Calculated properties

According to HISS+SOC, HfGeAs (P4/nmm) has a theoretical E_gap of 0.00 eV. According to HSE06, ZnIn2SnCl6 (P1) has a theoretical E_gap of 3.08 eV. At the r2SCAN level, Th3Ni5 (P-62m) shows a theoretical E_gap of 0.00 eV. At the BEEF-vdW level, ZrIr2Pd (P4/mmm) shows a theoretical E_gap of 0.00 eV. According to HSE06, TlHg2PaCl6 (Fm-3m) has a theoretical E_gap of 2.35 eV. At the HSE06 level, BaAg2Pa2S7 (I4/mmm) shows a theoretical E_gap of 0.94 eV. According to r²SCAN+rVV10, MoCo3Si5 (P3m1) (same cell size and shape as MoPt3Si5) has a theoretical E_gap of 0.00 eV. At the HSE06+D3(BJ) level, C7H3F2N (P2_1/m) (external pressure of 3 GPa) shows a theoretical E_gap of 4.11 eV. At the r2SCAN level, 1T-VS2 (P-3m1) (-1.2% uniaxial strain along [11-20]) shows a theoretical E_gap of 0.00 eV. At the HSE06 level, Pt2SeS3 (C2/m) shows a theoretical E_gap of 1.45 eV. At the PBEsol level, YTi3TaN5 (Pmmn) shows a theoretical E_gap of 0.00 eV. According to HSE06, GaGe2Si (I-42d) has a theoretical E_gap of 0.00 eV. According to DD-RSH-CAM, Sr2CdAsSb (Cmc2_1) has a theoretical E_gap of 1.04 eV. According to LDA, ZnPbTi4N2 (P-6m2) (biaxially strained by +0.8% in the (0001) plane) has a theoretical E_gap of 0.00 eV. According to PBEsol, LiTiRuBi (F-43m) has a theoretical E_gap of 0.75 eV. At the HSEsol level, LiThAgAsP (P3m1) (no spin) shows a theoretical E_gap of 1.25 eV. At the HSE06 level, a (101) film of Ta4GeSi (about 8 Å thick, with Ti for the outermost Ge) shows a theoretical E_gap of 0.00 eV. At the r²SCANh level, TeSeO4 (Ima2) shows a theoretical E_gap of 4.17 eV. According to r2SCAN, Mn4Co8Al3Ge (R-3m) has a theoretical E_gap of 0.00 eV. According to HSE06, C5H6ClN3O2 (P-1) has a theoretical E_gap of 3.19 eV. According to HSE06, Rb3NaRu2O8 (P-3m1) has a theoretical E_gap of 2.58 eV. According to HSE06, BaSb2O6 (barium metaantimonate) (Cmcm) has a theoretical E_gap of 3.40 eV. At the HSE06 level, WP4O12 (C2/m) shows a theoretical E_gap of 2.16 eV. At the HSE06 level, KUGeO5 (C2/c) shows a theoretical E_gap of 3.88 eV. According to HSE06, Na6Fe2(CO3)4(SO4) (Fddd) has a theoretical E_gap of 4.13 eV. According to LDA, Sr15LaBi12Br4 (Im-3m) has a theoretical E_gap of 0.00 eV. At the AM05 level, KAgO2 (Pmmm) shows a theoretical E_gap of 0.48 eV. According to HSE06, In3GaAlSb5 (R3m) (+1.5% shear strain between [0001] and [1-100]) has a theoretical E_gap of 0.33 eV. According to MS-PBEl, CaLi4P2 (Cmmm) has a theoretical E_gap of 0.00 eV. At the OFR2 level, CuBiO2 (C2/m) shows a theoretical E_gap of 0.75 eV. According to r2SCAN, Sr2Ru2Si2B (C2/m) has a theoretical E_gap of 0.00 eV. At the r2SCAN level, YbFe2Al10 (Cmcm) shows a theoretical E_gap of 0.00 eV. As measured, YbFe2Al10 (Cmcm) has a band gap of 0 eV (a metal, no gap).